DFT results

1. calciotantite (CaTa4O11): r²SCAN calculated lowest direct bandgap 4.15 eV [expt.: band gap = 4.5 eV (optical transmission)]
2. tetragonal AlVO4 (aluminum orthovanadate) [I-4, no. 82]: HSE06 calculated lowest direct bandgap 5.18 eV, calculated electronic band gap E_g with SOC included 5.02 eV
3. LaCuOTe [P4/nmm]: HSE06 calculated lowest direct bandgap 2.29 eV, D_calc 6.99 g/cm^3, formation energy ΔE_cp relative to the most competing phases -20 meV per atom [expt.: band gap = 2.4 eV (powder, optical measurement)]
4. triclinic C15H13ClN2S [P-1, no. 2]: HSE06 calculated lowest direct bandgap 3.63 eV, calculated electronic band gap E_g with SOC included 3.63 eV
5. trigonal ordered WTe0.5Se1.5 [P3m1, no. 156]: HSE06 calculated lowest direct bandgap 1.47 eV, calculated electronic band gap E_g with SOC included 1.18 eV, calculated smallest same-k valence-to-conduction gap with SOC 1.18 eV
6. tetragonal Tl2NiCl5 [P4/mmm, no. 123]: HSE06 calculated lowest direct bandgap 1.11 eV, calculated electronic band gap E_g with SOC included 1.08 eV
7. trigonal RbCaRhCl6 [P312, no. 149]: HSE06 calculated lowest direct bandgap 3.69 eV, calculated electronic band gap E_g with SOC included 3.61 eV
8. trigonal MgPaPuO6 [P-31c, no. 163]: HSE06 calculated lowest direct bandgap 2.77 eV
9. monoclinic Y4Al4O11 [Pm, no. 6]: HSE06 calculated lowest direct bandgap 2.89 eV, calculated electronic band gap E_g with SOC included 2.81 eV
10. orthorhombic FeSiO3 (iron(II) metasilicate) [Pbca, no. 61]: HSE06 calculated lowest direct bandgap 3.22 eV
11. monoclinic C11H15N5O6 [P21, no. 4]: HSE06 calculated lowest direct bandgap 2.85 eV, calculated electronic band gap E_g with SOC included 2.85 eV
12. CaFeTaO5 [C2/c]: HSE06 calculated lowest direct bandgap 4.31 eV, calculated electronic band gap E_g with SOC included 4.27 eV
13. orthorhombic Ca2MnP2 [Ibam, no. 72]: r²SCAN calculated lowest direct bandgap 1.45 eV
14. rhombohedral K3MgIn3Br8 [R-3m, no. 166]: HSE06 calculated lowest direct bandgap 3.62 eV, calculated electronic band gap E_g with SOC included 3.58 eV
15. rhombohedral Na3Pu3SnS8 [R-3m, no. 166]: HSE06 calculated lowest direct bandgap 0.71 eV
16. trigonal RbPuSnI6 [P312, no. 149]: HSE06 calculated lowest direct bandgap 2.44 eV
17. orthorhombic Rb3ScSb2 [Ibam, no. 72]: HSE06 calculated lowest direct bandgap 1.43 eV, calculated electronic band gap E_g with SOC included 1.41 eV, calculated smallest same-k valence-to-conduction gap with SOC 1.41 eV
18. MgCdZn2S4 [I-42m]: HSE06 calculated lowest direct bandgap 3.26 eV
19. orthorhombic C6H9FO4 [P212121, no. 19]: HSE06 calculated lowest direct bandgap 5.98 eV, calculated electronic band gap E_g with SOC included 5.98 eV
20. trigonal TiCl3 (titanous chloride) [P31, no. 144]: HSE06 calculated lowest direct bandgap 2.74 eV
21. trigonal Sc2O3 (scandium(III) oxide) [P-3m1, no. 164]: HSE06 calculated lowest direct bandgap 5.64 eV [expt.: Sc2O3 (Ia-3): band gap = 6.0 eV (approximate)]
22. monoclinic CaZnSnN2 [P21/c, no. 14]: r²SCAN calculated lowest direct bandgap 1.42 eV
23. orthorhombic Y2NpN4 [Pbam, no. 55]: r²SCAN calculated lowest direct bandgap 1.18 eV, calculated electronic band gap E_g with SOC included 0.79 eV
24. triclinic Ni(NH2SO3)2·4H2O [P-1, no. 2]: r²SCAN+U+rVV10 calculated lowest direct bandgap 5.27 eV